Laboratory data

When PH5NO3 (Pccn, 80 atoms per cell, 210 K, diffraction) is measured, the cell volume is 779 Å³.
Researchers measured K5Ti3F14 (chiolite type, P4/mnc, 44 atoms per cell) and found that its cell volume is 702.3 Å³.
Researchers measured Co2Ge (NiAs type, P63/mmc, 6 atoms per cell) and found that its cell volume is 66.54 Å³.
Researchers measured ZrB2 (hexagonal, P6/mmm, 3 atoms per cell) and found that its cell volume is 31.04 Å³.